HSE06 gives GaSe [P-6m2] a calculated E<sub>g</sub>^dir of 1.85 eV and a calculated fundamental gap including spin–orbit effects of 1.83 eV. As measured, it has a smallest direct gap of 2.02 eV (2H epsilon layered hexagonal, 300 K, optical absorption) and a band gap of 2.0 eV (300 K).
r²SCAN+rVV10 gives monoclinic Cl<sub>6</sub>Cs<sub>5</sub>Rb [C2/m, No. 12] a calculated E<sub>g</sub>^dir of 5.44 eV.
r²SCAN+rVV10 predicts that triclinic C<sub>11</sub>H<sub>16</sub>N<sub>2</sub>O<sub>2</sub>S [P-1, No. 2] has a calculated E<sub>g</sub>^dir of 3.48 eV.
HSE06 predicts that triclinic C<sub>11</sub>H<sub>12</sub>AgBrN<sub>2</sub> [P-1, No. 2] has a calculated E<sub>g</sub>^dir of 4.05 eV and a calculated fundamental gap including spin–orbit effects of 3.85 eV.